Crystal; Space group; System; Theory; Volume [Å^3/atom]; lab value
triclinic Ag₅CsCl₈; P-1; -; r2SCAN+rVV10; 24; -
orthorhombic InCu₃Ba₄; Pmm2; -; r2SCAN; 34; -
triclinic VPu₆O₁₂; P-1; -; r2SCAN+U; 14; -
monoclinic PtSnO₄; C2/m; -; HSE06+D3; 12; -
cubic ordered Cd₀.₇₅Zn₀.₂₅Se; P-43m; -; PBEsol+D3(BJ); 26; -
tetragonal TiSi₅Mo₂Ru₄; I4/mmm; -; rMS-RPBEl; 13; -
Si5C; P3m1; -1.6% biaxial strain in the (0001) plane; MACE-MPA-0 (machine-learned potential); 17; -
Cr3B4; Immm; -; rVV10; 8; volume 8.20 Å³/atom (diffraction)